DFT-r2SCAN predicts that LaYMgAl (space group F-43m) has an energy above the hull (EAH) of 15 meV per atom, an energy of cohesion of 3.63 eV/atom, a DOS at the Fermi level of 0.60 per eV per atom, a bare linear specific-heat coefficient γb of 5.68 mJ/(mol K²) and a mass density of 4.28 g/cc.
DFT-r2SCAN gives Ni2IrZn8 (space group Cmmm) an energy above the hull (EAH) of 70 meV per atom, an energy of cohesion of 2.73 eV/atom, a DOS at the Fermi level of 0.39 per eV per atom, a bare linear specific-heat coefficient γb of 10.2 mJ/(mol K²), a mass density of 9.20 g/cc and a formation energy per atom including spin-orbit coupling of -0.162 eV/atom.
DFT-r2SCAN predicts that Y3Ga4Ge2 (space group P-62m) has an energy above the hull (EAH) of 99 meV per atom, an energy of cohesion of 4.15 eV/atom, a DOS at the Fermi level of 0.38 per eV per atom, a bare linear specific-heat coefficient γb of 8.01 mJ/(mol K²) and a mass density of 6.28 g/cc.
PBEsol+DMFT predicts that TaPd (space group P4/nmm) has a γ of 2.300 mJ/(mol K²).
r2SCAN+U predicts that Fe2P5O16 (space group P2/c) has an energy above the hull (EAH) of 43 meV per atom, a DOS at the Fermi level of 0.21 per eV per atom, a bare linear specific-heat coefficient γb of 11.3 mJ/(mol K²) and a mass density of 2.73 g/cc.
PBEsol+DMFT gives NbNiSi (space group P4/nmm) a γ of 7.221 mJ/(mol K²).
DFT-r2SCAN gives Fe2Ni8Al (space group C2/m) an energy above the hull (EAH) of 55 meV per atom, an energy of cohesion of 4.74 eV/atom, a DOS at the Fermi level of 0.69 per eV per atom, a bare linear specific-heat coefficient γb of 17.9 mJ/(mol K²) and a mass density of 8.38 g/cc.
DFT-r2SCAN gives BaGaSn3 (space group I4mm) an energy above the hull (EAH) of 61 meV per atom, an energy of cohesion of 3.31 eV/atom, a DOS at the Fermi level of 0.37 per eV per atom, a bare linear specific-heat coefficient γb of 4.35 mJ/(mol K²), a mass density of 6.31 g/cc and a formation energy per atom including spin-orbit coupling of -0.380 eV/atom.
PBEsol+DMFT gives ordered Mn3Si0.5Ge0.5C (space group I-42m) a γ of 54.80 mJ/(mol K²).
PBEsol+DMFT gives Co3Al2 (space group P4/mmm) ((001) plane strained biaxially by +0.5%) a γ of 35.565 mJ/(mol K²).
DFT-r2SCAN gives La2Ni3Ru (space group R-3m) an energy above the hull (EAH) of 11 meV per atom, an energy of cohesion of 4.94 eV/atom, a DOS at the Fermi level of 0.63 per eV per atom, a bare linear specific-heat coefficient γb of 8.94 mJ/(mol K²) and a mass density of 9.16 g/cc.
r2SCAN+rVV10 gives amorphous Ge23Sb22In6Se49 (remark: a learned potential made the glass) a vibrational entropy S_vib at 300 K of 5.10 k_B per atom and a zero-point energy of 24.0 meV per atom.
PBEsol+DMFT predicts that the (110) surface of FeCo4Al5 (space group P4/mmm) (6.0 Å film) has a γ of 99.30 mJ/(mol K²).
PBEsol+DMFT predicts that TiMo3S2Se4Te2 (space group P3m1) has a γ of 11.80 mJ/(mol K²).
DFT-r2SCAN gives NiAs-type manganese monoarsenide (MnAs) an energy above the hull (EAH) of 0.0 meV per atom, an energy of cohesion of 3.50 eV/atom, a DOS at the Fermi level of 0.40 per eV per atom, a bare linear specific-heat coefficient γb of 1.86 mJ/(mol K²) and a mass density of 6.22 g/cc. When it is measured, the Sommerfeld coefficient is 7.96 mJ/(mol K²) (below 8 K, from the heat capacity, on a polycrystal) and the density is 6.18 g/cm³.
DFT-r2SCAN gives Nb3Mo2Au (space group P4/mmm) an energy above the hull (EAH) of 66 meV per atom, an energy of cohesion of 5.76 eV/atom, a DOS at the Fermi level of 0.93 per eV per atom, a bare linear specific-heat coefficient γb of 13.08 mJ/(mol K²), a mass density of 10.79 g/cc and a formation energy per atom including spin-orbit coupling of -0.105 eV/atom.
DFT-r2SCAN gives non-crystalline tantalum-nitrogen (66 at.% Ta and 34 at.% N) (remark: a learned potential made the glass; some cells are partly ordered) a vibrational entropy S_vib at 300 K of 3.45 k_B per atom and a zero-point energy of 48.8 meV per atom.
DFT-r2SCAN gives Sr2Pd4Ge3As (space group P-4m2) an energy above the hull (EAH) of 46 meV per atom, an energy of cohesion of 4.19 eV/atom, a DOS at the Fermi level of 0.44 per eV per atom, a bare linear specific-heat coefficient γb of 10.4 mJ/(mol K²) and a mass density of 7.45 g/cc.
PBEsol+DMFT gives Co4ZnSi3 (space group R3) ((0001) plane strained biaxially by -1.6%) a γ of 27.112 mJ/(mol K²).
PBEsol+DMFT predicts that VCoGe (space group Pnma) has a γ of 4.095 mJ/(mol K²).
a learned potential, harmonic, at constant volume, without any electrons' part, on a structure that the potential relaxed and DFT didn't gives BaZr5O11 (space group P21/c) a harmonic phonon heat capacity at 298 K calculated with a machine-learned potential of 326 J/(mol K).
PBEsol+DMFT gives WMoRuCo3 (space group R3m) a γ of 35.784 mJ/(mol K²).
DFT-r2SCAN gives Au2InGe (space group Pmmn) an energy above the hull (EAH) of 44 meV per atom, an energy of cohesion of 3.38 eV/atom, a DOS at the Fermi level of 0.29 per eV per atom, a bare linear specific-heat coefficient γb of 2.72 mJ/(mol K²), a mass density of 11.64 g/cc and a formation energy per atom including spin-orbit coupling of -0.111 eV/atom.
PBEsol+DMFT gives an IrCo2Ni(11-20) slab (space group P-6m2) (5.2 Å thick film) a γ of 126.76 mJ/(mol K²).
r2SCAN+U gives Rb2LiFeF6 (space group Fm-3m) a heat capacity at 50 K and constant volume of 51 J/(mol K), a heat capacity at 100 K and constant volume of 124 J/(mol K), a heat capacity at 200 K and constant volume of 195 J/(mol K), a heat capacity at 298 K and constant volume of 221 J/(mol K), a heat capacity at 600 K and constant volume of 242 J/(mol K) and a heat capacity at 1000 K and constant volume of 247 J/(mol K).
DFT-r2SCAN predicts that Sr3Pt4In4 (space group Immm) has an energy above the hull (EAH) of 0.0 meV per atom, an energy of cohesion of 4.28 eV/atom, a DOS at the Fermi level of 0.43 per eV per atom, a bare linear specific-heat coefficient γb of 11.1 mJ/(mol K²), a mass density of 9.59 g/cc and a formation energy per atom including spin-orbit coupling of -0.819 eV/atom.
r2SCAN+U gives Ag6Cu3F14 (space group P1) an energy above the hull (EAH) of 47 meV per atom, a DOS at the Fermi level of 0.30 per eV per atom, a bare linear specific-heat coefficient γb of 16.3 mJ/(mol K²) and a mass density of 5.86 g/cc.
DFT-r2SCAN predicts that Ti2CoGa (space group P4/mmm) has an energy above the hull (EAH) of 49 meV per atom, an energy of cohesion of 4.67 eV/atom, a DOS at the Fermi level of 0.34 per eV per atom, a bare linear specific-heat coefficient γb of 3.20 mJ/(mol K²) and a mass density of 6.40 g/cc.
r2SCAN, harmonic predicts that Ga2MoO6 (space group P42/mnm) has an upper-to-lower edge frequency ratio of the lowest phonon band gap (r2SCAN, 1 if no gap) of 1.01, a vibrational zero-point energy at the r²SCAN level of 70.8 meV per atom and a vibrational contribution to the entropy at 298 K using the r²SCAN functional of 159.3 J/(mol K).
DFT-r2SCAN predicts that CaCu2O4 (space group Pmna) has a heat capacity at 50 K and constant volume of 16.8 J/(mol K), a heat capacity at 100 K and constant volume of 51.1 J/(mol K), a heat capacity at 200 K and constant volume of 102.2 J/(mol K), a heat capacity at 298 K and constant volume of 130.9 J/(mol K), a heat capacity at 600 K and constant volume of 161.0 J/(mol K) and a heat capacity at 1000 K and constant volume of 169.4 J/(mol K).
DFT-r2SCAN predicts that Au4InSnSb2 (space group I4/mmm) has an energy above the hull (EAH) of 39 meV per atom, an energy of cohesion of 3.15 eV/atom, a DOS at the Fermi level of 0.40 per eV per atom, a bare linear specific-heat coefficient γb of 7.44 mJ/(mol K²), a mass density of 11.38 g/cc and a formation energy per atom including spin-orbit coupling of -0.089 eV/atom.
DFT-r2SCAN predicts that NaTcMnAs2 (space group I-4m2) has an energy above the hull (EAH) of 122 meV per atom, an energy of cohesion of 3.66 eV/atom, a DOS at the Fermi level of 0.38 per eV per atom, a bare linear specific-heat coefficient γb of 4.45 mJ/(mol K²) and a mass density of 5.58 g/cc.